Simulation summary

| Crystal | Symmetry | System | experimental value | Functional | Remark | Result |
|---|---|---|---|---|---|---|
| MgMn$_2$Pt$_3$ | No. 123 | - | - | r2SCAN with spin–orbit coupling | - | magnetic anisotropy constant -0.61 MJ/m³; magnetic anisotropy energy -0.17 meV per magnetic atom |
| Tl$_2$BiF$_5$ | No. 71 | - | - | r2SCAN shifted to the HSE06 gap with spin–orbit coupling | - | refractive index at long wavelengths 1.83; electronic permittivity 3.37; refractive index at 589 nm 1.89; birefringence at long wavelengths 0.072; birefringence at 589 nm 0.083; Abbe number 20 |
| MgZnCoF$_6$ | No. 163 | temperature: 300 K | - | r2SCAN+U | - | frequency below which heat is carried (50%) 73 cm-1; frequency below which heat is carried (90%) 224 cm-1 |
| Ta$_2$NiTe$_5$ | No. 63 | - | - | r2SCAN+rVV10 | - | sunlight absorbed by an opaque piece 58 %; daylight through a 10 nm film 35 %; width of hyperbolic range 0.07 eV; mean interband ε2 from 800 to 2500 nm 14 |
| Hg$_3$SiO$_2$F$_6$ | No. 164 | - | - | r2SCAN+rVV10 | - | mean electron effective mass 0.64 m_e |
| ferric borate | No. 14 | - | FeBO3 (calcite type, R-3c): refractive index 2.1 (single crystal, at 525 nm) | r2SCAN+U shifted to the HSE06 gap | - | refractive index at long wavelengths 1.88; electronic permittivity 3.55; refractive index at 589 nm 1.95; birefringence at long wavelengths 0.155; birefringence at 589 nm 0.182; Abbe number 17 |
| MgZn(SO4)2 | P21/c | - | - | GW (G0W0 from r2SCAN) | - | calculated least direct gap 8.56 eV; quasiparticle weight at valence top 0.81; quasiparticle weight at conduction bottom 0.86; calculated band gap with spin-orbit coupling 8.40 eV; calculated least direct gap with spin-orbit coupling 8.56 eV |
| TaTi$_2$C$_3$ | No. 164 | P substituting for C (next to 3 Ta and 3 Ti), 1/12 substitution | - | optPBE-vdW | - | density of states within about 0.4 eV of the Fermi level 0.270 states/eV per atom |
| Ta2Nb3Mo2 | R-3m | - | - | PBEsol with spin–orbit coupling | - | resistivity at 300 K (a) 15 μΩ cm; resistivity at 300 K (c) 17 μΩ cm |
| Rb$_2$YZn$_3$F$_{12}$ | No. 166 | - | - | r2SCAN | - | formation energy -3.0 eV/atom |
| Zr$_2$ON$_2$ | No. 1 | Zr self-interstitial, at the defect's most favorable μ limit | - | r2SCAN with HSE06 band edges | further charges may be stable | formation energy with Fermi level in mid gap 4.22 eV |
| Y$_4$InS$_2$ | No. 11 | Ga substituting for In, 1/4 substitution | - | PBEsol | - | density of states within about 0.4 eV of the Fermi level 0.628 states/eV per atom |
| cubic thorium oxide | - | - | volume 14.57 Å³/atom (diffraction) | AM05 | - | volume 14 Å³/atom |
| Cd3Be3S2Se4 | P3m1 | - | - | AM05 | - | formation energy -0.6 eV/atom |
| Ni$_3$Sn | No. 194 | Cd substituting for Ni, 1/18 substitution | - | PBEsol | - | substitution energy 1.1 eV |
| sulphur | No. 139 | - | S (Fddd): Young's modulus 19.4 GPa; S (orthorhombic, Fddd): shear modulus 5.3 GPa (single crystal, 298 K, isotropic average) | rVV10 | - | density of states within about 0.2 eV of the Fermi level 0.359 states/eV per atom; mean Fermi velocity 8.075 10⁵ m/s; shear modulus (Hill average) 11.81 GPa; Young's modulus (Hill average) 31.02 GPa; elastic constant C11 94.10 GPa; elastic constant C12 4.41 GPa |